Formula; Symmetry; Case; Theory; Remark; Result; observed
RbNiRuCl6; P312; -; r²SCAN+U+rVV10 shifted to the HSE06 gap; -; "calculated offset of the absorption onset above the band gap 0.10 eV; direct absorption onset at α = 10 μm⁻¹ 3.78 eV; coefficient of direct absorption for 589 nm light 0.00 per μm; theoretical maximum power conversion efficiency of a 0.5 μm thick solar cell from direct absorption 10.1 %"; -
CuGe2PdY; I-4m2, #119; -; DFT-r2SCAN; -; "d_NN(Ge–Ge) 2.44 Å; nearest-neighbour bond length d(Cu–Ge) 2.47 Å; nearest-neighbour bond length d(Pd–Ge) 2.47 Å; nearest-neighbour bond length d(Y–Ge) 3.15 Å"; -
AgAu2Mg; Fm-3m, #225; -; DFT-r2SCAN; -; "partial DOS of Ag 4d states at E_F per eV and Ag atom 0.045; partial DOS of Au 5d states at E_F per eV and Au atom 0.049"; -
P42/mnm IrO2(100) on Pbcn AlTaO4(010); -; -; r²SCAN+rVV10; -; "shortest nearest-neighbour distance across the interface 1.80 Å; interfacial dipole 0.78 eV"; -
O4SeZn; Cmcm, #63; negative charge carriers (e⁻); r²SCAN + spin-orbit coupling; -; "Seebeck coefficient (1e+18 cm⁻³ doping, 900 K) -518 μV/K; Seebeck coefficient (1e+19 cm⁻³ doping, 900 K) -322 μV/K; Seebeck coefficient (1e+20 cm⁻³ doping, 900 K) -143 μV/K"; -
IrSbScTe5; C2/m, #12; -; r²SCAN+rVV10; -; "ρ 7.19 g/cm3; energy relative to competing phases 77 meV per atom; cohesion energy 3.95 eV atom⁻¹; total DOS at the Fermi energy 0.20 per eV per atom"; -
melt-quenched amorphous silicon strontium oxynitride (Si0.68Sr0.32O0.401N0.853); -; -; r²SCAN+rVV10; a learned potential made the glass; "mass density 3.528 g/cm3; modulus of elasticity in tension 119.264 GPa; mean coordination of the cations 4.868; average bond distance 2.141 Å; energy of formation from the elements -1.819 eV atom⁻¹"; -
NaZnCrF6; P-31c; -; DFT-HSE06; -; maximum absolute site-projected moment within Cr spheres 2.44 μB; -
MnRh9V2; P4/mmm, #123; -; DFT-r2SCAN; -; calculated E_gap 0.00 eV; -
SrNiPd2In4; R-3m; -; DFT-r2SCAN; -; calculated E_gap 0.00 eV; -
SrB2O4; Pbcn; -; DFT-r2SCAN; -; "Frohlich constant for electrons 2.61; polaron binding energy for electrons 162 meV; polaron effective mass m*_p (electron) 0.90 m_0; hole Fröhlich coupling constant 6.52; average LO phonon energy 59 meV"; -
KO12P3Zn4; Pccn, #56; -; DFT-r2SCAN; -; "nearest-neighbour bond length d(P–O) 1.52 Å; nearest-neighbour bond length d(Zn–O) 1.89 Å; nearest-neighbour bond length d(K–O) 2.78 Å"; -
MnTi4; R-3c, #167; -; DFT-r2SCAN; -; bulk modulus K 98 GPa; -
chalcopyrite CuGaS2; -; -; DFT-HSE06; -; formation energy from the elements -0.74 eV atom⁻¹; -
Al2Pd8Si; C2/m, #12; -; DFT-r2SCAN; -; "plasma energy 4.14 eV; rms electron group velocity at E_F 5.59 ×10⁵ m/s; ρλ 16.8 ×10⁻¹⁶ Ω m²; smallest intraband plasma frequency 3.74 eV; max. plasma freq. 4.52 eV; best-axis ρλ 14.0 ×10⁻¹⁶ Ω m²"; -
NbTa6W; Cmmm, #65; -; DFT-r2SCAN; -; "unscreened Drude ħω_p 7.44 eV; smallest principal value of unscreened ħω_p 6.94 eV; first (lowest) plasmon energy 22.42 eV; localised surface plasmon Q factor (−ε_1/ε_2) for 633 nm light 0.17; solar absorptance α_s (opaque) 33 %; daylight transmittance of a 10 nm film 35 %"; -
B12BaH12; P31c, #159; at 600 K; DFT-r2SCAN; -; median heat-carrier speed 2.2 km/s; -
AgBaLaS3; Cmcm, #63; negative charge carriers (e⁻); r²SCAN + spin-orbit coupling; -; "Seebeck coefficient (1e+18 cm⁻³ doping, 300 K) -474 μV/K; Seebeck coefficient (1e+19 cm⁻³ doping, 300 K) -280 μV/K; Seebeck coefficient (1e+20 cm⁻³ doping, 300 K) -111 μV/K; Seebeck coefficient (1e+21 cm⁻³ doping, 300 K) -28 μV/K"; -
delafossite AgLuO2; -; -; r²SCAN shifted to the HSE06 gap; -; "real part of the refractive index at 589 nm with the electric field perpendicular to c 2.22; refractive index n in the crystallographic c direction at λ = 589 nm 2.13"; -
B2H8RbTl; R-3m, #166; -; DFT-r2SCAN; -; "average Bader charge of Rb 0.86 e; average Bader charge of Tl 0.76 e; average Bader charge of B 1.79 e; average Bader charge of H -0.65 e"; -
As2CrO2Y2Zn; P-4m2, #115; -; DFT-r2SCAN; -; "lightness in the CIE L*a*b* color space 60; CIELAB red-green coordinate a* -2; CIELAB yellow-blue coordinate b* -7; chroma C* 7"; -
BaMgO6Se2; P2_1/c, #14; -; r²SCAN+rVV10; -; "shear modulus μ 20 GPa; modulus of elasticity in tension 51 GPa"; -
Cu10Zn; C2/m; -; DFT-r2SCAN; -; "partial DOS of Cu 3d states at E_F per eV and Cu atom 0.096; partial DOS of Zn 3d states at E_F per eV and Zn atom 0.009"; -
AgNbF6; P42/mcm; -; DFT-r2SCAN; -; "shear modulus μ 4.0 GPa; modulus of elasticity in tension 11.6 GPa; negative ratio of transverse to axial strain 0.45; ρ 4.47 g/cm3; bulk modulus (K) 40.5 GPa; universal anisotropy factor A_U 9.6"; -
BaO8P2Zn2; P2_1/c, #14; F-on-O substitution, site 4e at 0.44 0.65 0.62, in the growth that favours it most; r²SCAN with HSE06 band edges; -; formation energy (E_F = E_g/2) 0.52 eV; -
Cs; I4/mmm, #139; -; DFT-r2SCAN; -; number of electrons per f.u. not assigned to any atom 0.02; -
orthorhombic Ga2Se3; -; -; DFT-HSE06; -; "ε_inf 6.66; index of refraction (n) 2.58; n_max − n_min 0.037; below-gap reflectance 0.195; electronic part of the polarisability (α_el) 19.2 Å³ per formula unit"; "Ga2Se3 (F-43m): refractive index 2.7 (Wemple-DiDomenico fit to the index from reflectance below the gap); Ga2Se3 (phase not stated): electronic permittivity 8.9"
La2O2Po; I4/mmm, #139; -; r²SCAN shifted to the HSE06 gap; -; "calculated offset of the absorption onset above the band gap 0.28 eV; direct absorption onset at α = 10 μm⁻¹ 2.69 eV; coefficient of direct absorption for 589 nm light 0.00 per μm; theoretical maximum power conversion efficiency of a 0.5 μm thick solar cell from direct absorption 9.5 %"; -
CrNbO6Y; P2_1/c, #14; -; r²SCAN+U; -; formation energy from the elements -3.00 eV atom⁻¹; -
Cr2F8Mn; I-42m, #121; -; r²SCAN+U; -; "lattice vibrational free energy at 50 K 58 meV per atom; lattice vibrational free energy at 100 K 56 meV per atom; lattice vibrational free energy at 200 K 46 meV per atom; lattice vibrational free energy at 298 K 29 meV per atom; lattice vibrational free energy at 600 K -64 meV per atom; lattice vibrational free energy at 1000 K -243 meV per atom"; -
VI3; C2/c; -; r²SCAN+U+rVV10; -; m_e* 26.00 m_0; -
WB4; P63/mmc; -; DFT-r2SCAN; -; bulk resistivity times mean free path along the axis where the product is largest 63.1 ×10⁻¹⁶ Ω m²; -